First-principles data

r2SCAN+rVV10 run on monoclinic La4AuAsTe2 in P2/m finished: g(EF) = 0.72 per eV per atom
r²SCAN run on D022 VAl3 in I4/mmm finished: volume = 14.4 Å³/atom
r²SCAN run on α-Cu(NO3)2 finished: dE_g/dP = -34.4 meV/GPa, theoretical volumetric deformation potential of the energy gap = 0.55 eV, theoretical hydrostatic deformation potential of the lowest direct gap (dE/d ln V) = 0.53 eV, logarithmic volume derivative of the magnetic moment = 0.01, bulk modulus −V(∂P/∂V) = 15.9 GPa
GGA-PBEsol run on DyIrSi3 in I4mm, +1% uniaxial strain along [100] finished: DOS near EF (about ±0.2 eV) = 1.622 states/eV per atom, spin polarisation in the vicinity of the Fermi level = -84.49 %, maximum spin magnetic moment on a single atom = 4.661 μB, E(ε) − E(0) = 0.894 meV per atom, uniaxial stress (tension positive) = 1.633 GPa [experiment: unstrained DyIrSi3 (I4mm): ordered moment 8.7 μB (for Dy, average moment, incommensurate modulated structure, 161Dy Mossbauer)]
r²SCAN run on orthorhombic BaSr in Imma finished: cohesive energy = 1.91 eV atom⁻¹, crystallographic density Dx = 3.06 g cm⁻³
HSE run on cubic Rb2NaTmCl6 in Fm-3m (remark: 4f levels left out) finished: theoretical direct band gap = 6.56 eV
r2SCAN with HSE06 band edges run on tetragonal Li2GeF6 in P42/mnm, Ge_i defect, Δμ at the growth limit of lowest defect ΔHf (remark: further charges may be stable) finished: E_form at the VBM (q = +4) = -12.11 eV, E_form at the VBM (q = +3) = -9.00 eV, E_form at the VBM (q = +2) = -6.77 eV, E_form at the VBM (q = 0) = 4.67 eV
GGA-PBEsol run on cubic TiNbMoCu in F-43m, (001)-plane biaxial strain: -0.5% finished: lowest q = 0 optical phonon frequency ν_opt (minus sign if imaginary) = 171.1 cm^-1
r2SCAN+U run on CsHgNiF6 in Imma finished: hull distance = 14 meV per atom, crystallographic density Dx = 5.80 g cm⁻³, E_form (SOC) = -2.119 eV atom⁻¹
SevenNet-l3i5 (machine-learned potential) run on monoclinic Pb2O3 in P21/c, +3% [100] uniaxial strain finished: volume = 16.6 Å³/atom [experiment: unstrained Pb2O3 (P21/c): volume 15.28 Å³/atom (diffraction)]
r²SCAN run on tetragonal SrPd2InGa in P4/nmm finished: EFG Vzz (Sr) = 1.67 ×10²¹ V/m², Sr quadrupolar asymmetry parameter ηQ = 0.00, magnitude of CQ(Sr) = 12.3 MHz, highest Sr NQR frequency = 2.05 MHz, EFG Vzz (In) = -3.47 ×10²¹ V/m², In quadrupolar asymmetry parameter ηQ = 0.00
PBEsol+DMFT run on rhombohedral Ti3O in R-3c finished: largest local d moment surviving at long times in the paramagnet = 0.108 μB, largest instantaneous d-electron local moment = 1.623 μB, effective mass enhancement = 1.243
r2SCAN+rVV10 shifted to the HSE06 gap run on monoclinic Ba2Mg2P3 in C2/m finished: long-wavelength index of refraction = 2.83, ε∞ = 8.01, refractive index at 589 nm = 3.38, Δn (long-wavelength limit) = 0.092, birefringence Δn at 589 nm = 0.475, direct optical absorption onset E_onset at 1 μm⁻¹ = 1.07 eV
r2SCAN with HSE06 band edges run on ilmenite-type MgGeO3 in R-3, Sb on Ge's site, in the growth that favours it most finished: formation energy with the Fermi level at midgap = 0.18 eV
r2SCAN+rVV10 run on monoclinic Rb6InBi3 in P21/m finished: mean Bader atomic volume of rubidium = 33.2 Å³, mean Bader atomic volume of indium = 35.1 Å³, mean Bader atomic volume of bismuth = 66.6 Å³
SCAN0 run on hexagonal SrGa2P2 in P63/mmc finished: E_onset (α = 10 μm⁻¹) = 3.230 eV, reflectivity at 589 nm = 28.85 %, refractive index at 589 nm = 3.320, k at 589 nm = 0.047, refractive index at 193 nm = 1.740, k at 193 nm = 2.584
r²SCAN run on orthorhombic V5Ru6Pd in Immm finished: Js = 0.11 T, P(EF) = 57 %
r2SCAN with HSE06 band edges run on tetragonal Mg2HgCdS4 in I-42m, Li_Hg defect finished: number of unpaired spins in charge state +1 = 0.00, number of unpaired spins in charge state 0 = 1, number of unpaired spins in charge state -1 = 0.00
GGA-PBEsol run on hexagonal FeB2 in P6/mmm finished: magnetization M = 0.20 μB/atom
r2SCAN+U run on monoclinic BiFeO3 in Cc finished: bulk elastic modulus = 78 GPa [experiment: BiFeO3 (R3c): bulk modulus 100 GPa (powder, synchrotron XRD in a diamond anvil cell at room temperature)]
r2SCAN+rVV10 run on orthorhombic CaTh2As3 in Immm finished: crystallographic density Dx = 7.50 g cm⁻³, cohesive energy = 5.62 eV atom⁻¹, N(EF) = 0.345 per eV per atom
r²SCAN run on Hf2NbCu in P4/mmm (remark: elastically unstable) finished: stiffness matrix element C11 = 131 GPa, stiffness matrix element C12 = 169 GPa, stiffness matrix element C13 = 112 GPa, stiffness matrix element C33 = 130 GPa, stiffness matrix element C44 = 64.6 GPa, stiffness matrix element C66 = 49.6 GPa
r²SCAN run on RuIr2 in P-3m1 finished: Ru quadrupolar asymmetry parameter ηQ = 0.00
r²SCAN run on La2Pd4InSn3 in P-4m2, (112) surface, ending in PdSn over La2Pd2InSn finished: isotropic surface stress f (tensile positive) = 0.2 N/m